Researchers measured Ti2Ga (Ni2In type, P63/mmc, 6 atoms per cell, approximate composition, X-ray diffraction) and found that its cell volume is 96.88 Å³. When MgTiO3 (LiNbO3-type, R3c, hexagonal axes, 30 atoms per cell, quenched from 21 GPa and 1600 °C, measured at ambient pressure, powder X-ray diffraction) is measured, the cell volume is 306.2 Å³. When CoF2 (rutile type, P42/mnm, Z = 2) is measured, the cell volume is 70.57 Å³. Researchers measured C6H3NS2 (P21/c, 48 atoms per cell, 293 K, diffraction) and found that its cell volume is 615 Å³. When CH3N3 (P21/c, Z = 8, 93 K, diffraction) is measured, the cell volume is 492.2 Å³. Researchers measured C14H14CoN2O8 (P-1, Z = 1, 293 K, diffraction) and found that its cell volume is 362.1 Å³. Researchers measured U3Ni3Sn4 (cubic Y3Au3Sb4-type, I-43d, Z = 4, single crystal, 296 K, single-crystal X-ray diffraction) and found that its cell volume is 819.4 Å³. When Gd(CrGe)6 (P6/mmm, 13 atoms per cell, polycrystal, powder X-ray diffraction) is measured, the cell volume is 192.6 Å³.